* Mg4Zn4P12ON24 (space group R3m): HSE06 hybrid DFT computed band gap 3.8 eV
* Ti2GeSi3 (space group Pmmn): r2SCAN meta-GGA vibrational free energy F_vib at T = 50 K 49 meV atom⁻¹, vibrational free energy F_vib at T = 100 K 48 meV atom⁻¹, vibrational free energy F_vib at T = 200 K 38 meV atom⁻¹, vibrational free energy F_vib at T = 298 K 20 meV atom⁻¹, vibrational free energy F_vib at T = 600 K -77 meV atom⁻¹, vibrational free energy F_vib at T = 1000 K -263 meV atom⁻¹
* Ti6MoPd (space group I4/mmm): r2SCAN meta-GGA principal EFG component V_zz at the Mo site -7.85 ×10²¹ V/m², η_Q(Mo) 0.00, magnitude of the Mo quadrupole coupling constant 4.18 MHz, position of the highest-frequency peak in the molybdenum NQR spectrum 1.25 MHz, principal EFG component V_zz at the Pd site 2.42 ×10²¹ V/m², η_Q(Pd) 0.00
* Ho3SbO3 (space group C2/m): r2SCAN meta-GGA (remark: 4f levels left out) E above hull 37 meV atom⁻¹, density 8.72 g/cm³, formation energy per atom including spin-orbit coupling -3.161 eV/atom
* CoNi3 (space group P63/mmc): r2SCAN meta-GGA net magnetization 1.15 T, degree of spin polarisation at the Fermi energy -78 %; vs measured: Co0.25Ni0.75 (alloy, Fm-3m): saturation moment per atom 0.89 μB
* BaAuP (space group P63/mmc): r2SCAN with spin–orbit coupling (remark: The undoped crystal's own electrons and holes change the coefficient by 10 μV/K or more up to 10²⁰ per cm³ at 300 K, up to 10²⁰ at 600 K and up to 10²⁰ at 900 K, and the second set's often at heavier doping and lower temperature too. Those values, of which some even have their sign reversed, hang on the overlap, and on giving electrons and holes the same relaxation time. r2SCAN can close a real gap) σ/τ (undoped, 300 K) 22 ×10¹⁸ per Ω m s, σ/τ (undoped, 600 K) 25 ×10¹⁸ per Ω m s, σ/τ (undoped, 900 K) 30 ×10¹⁸ per Ω m s
* bcc Ta(110)/tetragonal CuAlSe2(101) stack: r2SCAN+rVV10 (remark: this method failed a lab check: work of separation) W_sep 2.27 J m⁻²
* 3C-SiC (space group F-43m), Nb incorporated on the Si sublattice: r2SCAN with HSE06 band edges (remark: further charges may be stable) emission linewidth at 300 K for hole capture by the 0 charge state 0.39 eV
* Fe2Co2Ni3 (space group C2/m): r2SCAN meta-GGA plasma energy ħω_p 6.07 eV, √⟨v_F²⟩ 4.23 ×10⁵ m/s, product of resistivity and mean free path 9.04 ×10⁻¹⁶ Ω m², min. plasma freq. 5.94 eV, maximum Drude plasma frequency 6.21 eV, resistivity × MFP along the best axis 8.55 ×10⁻¹⁶ Ω m²
* Ba3Sc4O9 (space group R-3m), electrons: HSE06 with spin–orbit coupling thermopower at 900 K for a doping level of 1e+18 cm⁻³ -781 μV K⁻¹, thermopower at 900 K for a doping level of 1e+19 cm⁻³ -582 μV K⁻¹, thermopower at 900 K for a doping level of 1e+20 cm⁻³ -384 μV K⁻¹, thermopower at 900 K for a doping level of 1e+21 cm⁻³ -184 μV K⁻¹
* Sr2CuO2Cl (space group R-3m): r2SCAN meta-GGA V/N 21 Å^3/atom; vs measured: Sr2CuO2Cl (P3121): volume 21.34 Å³/atom (diffraction)
* Ir2AgZn3 (space group Cmmm): r2SCAN meta-GGA average QTAIM atomic volume of Ir 18.6 Å^3, average QTAIM atomic volume of Ag 15.7 Å^3, average QTAIM atomic volume of Zn 10.4 Å^3
* Mg2NbN3 (space group C2/c), on the lattice of Mg2SbN3: HSE06 hybrid DFT computed band gap 2.3 eV
* LaRuGa4 (space group Pmma): r2SCAN meta-GGA absorption cross section per unit volume of a small sphere in water from 400 to 700 nm 13 μm²/μm³, absorption cross section per unit volume of a small sphere in water from 700 to 1350 nm 4.4 μm²/μm³
* Ti2VIn (space group P4/mmm): r2SCAN with spin–orbit coupling MCA constant -0.14 MJ/m³
* LaMgZn2 (space group P63/mmc): r2SCAN meta-GGA plasma energy ħω_p 3.35 eV, √⟨v_F²⟩ 5.33 ×10⁵ m/s, product of resistivity and mean free path 25.0 ×10⁻¹⁶ Ω m², min. plasma freq. 2.44 eV, maximum Drude plasma frequency 4.67 eV, resistivity × MFP along the best axis 13.7 ×10⁻¹⁶ Ω m²
* Tl2Ba2PbCu2O8 (space group I4/mmm): r2SCAN meta-GGA unsigned on-site spin magnetic moment (Cu, w/ SOC) 0.48 Bohr magnetons
* Ta2WBe2 (space group P4/mbm): r2SCAN meta-GGA principal EFG component V_zz at the Ta site -5.60 ×10²¹ V/m², η_Q(Ta) 0.03, magnitude of the Ta quadrupole coupling constant 429 MHz, position of the highest-frequency peak in the tantalum NQR spectrum 92.0 MHz, principal EFG component V_zz at the W site 19.7 ×10²¹ V/m², η_Q(W) 0.00
* SrBiMnFeO6 (space group R3): r2SCAN meta-GGA maximum local magnetic moment 3.79 Bohr magnetons, net magnetization 0.00 T, energy by which FM order is favored over the best competing order -4 meV per magnetic atom
* LiSr2SiO4F (space group P21/m), electrons: r2SCAN with spin–orbit coupling thermopower at 300 K for a doping level of 1e+18 cm⁻³ -401 μV K⁻¹, thermopower at 300 K for a doping level of 1e+19 cm⁻³ -210 μV K⁻¹, thermopower at 300 K for a doping level of 1e+20 cm⁻³ -67 μV K⁻¹
* Sr3WN4 (space group Pmn21), W on the N site, site 4b at 0.2 0.69 0.55: HSE06 hybrid DFT (remark: further charges may be stable) E(2+/+) - E_VBM 1.24 eV, E_CBM - E(2+/+) 1.89 eV, E(+/0) - E_VBM 2.30 eV, E_CBM - E(+/0) 0.83 eV
* Pt2ZnCu5 (space group I4/mmm): DFT (PBEsol) lowest Γ-point phonon frequency excluding acoustic modes (imaginary reported as negative) 76.31 1/cm, basal-plane ρ_e-ph at 300 K 3.378 μΩ·cm, ρ_ph(300 K) along c 4.227 μΩ·cm, EPC constant λ 0.101, electronic MFP λ_e (T = 300 K) 37.03 nm
* PrBe13 (space group Fm-3c): r2SCAN meta-GGA principal EFG component V_zz at the Pr site 0.00 ×10²¹ V/m²
* Y4AuS3 (space group Cmmm): r2SCAN meta-GGA Y 4d electron count per atom (filled states) 2.2, occupied Y 4d band center relative to the Fermi level -3.23 eV, Au 5d electron count per atom (filled states) 9.5, occupied Au 5d band center relative to the Fermi level -5.42 eV, S 3p electron count per atom (filled states) 4.7, occupied S 3p band center relative to the Fermi level -5.08 eV